formula, space group, case, experiment, functional, result
lithium azide, C2/m, -, bulk modulus = 19.1 GPa (equation of state), r2SCAN, gap slope with pressure 10.8 meV/GPa; computed gap slope with log volume -0.38 eV; computed least direct gap slope with log volume 0.05 eV; hydrostatic bulk modulus 34.8 GPa
LiInP2O7, P21, at 600 K, -, r2SCAN, frequency below which heat is carried (50%) 49 cm-1; frequency below which heat is carried (90%) 184 cm-1
Sr2NiAg, Amm2, -, -, r2SCAN, "electrons per atom (filled shells, Ni 3d) 9.2; band centre from the Fermi level (filled shells, Ni 3d) -1.00 eV; electrons per atom (filled shells, Ag 4d) 9.9; band centre from the Fermi level (filled shells, Ag 4d) -5.16 eV"
LaAlSn2, P4/mmm, -, -, r2SCAN, computed band gap with spin-orbit coupling 0.00 eV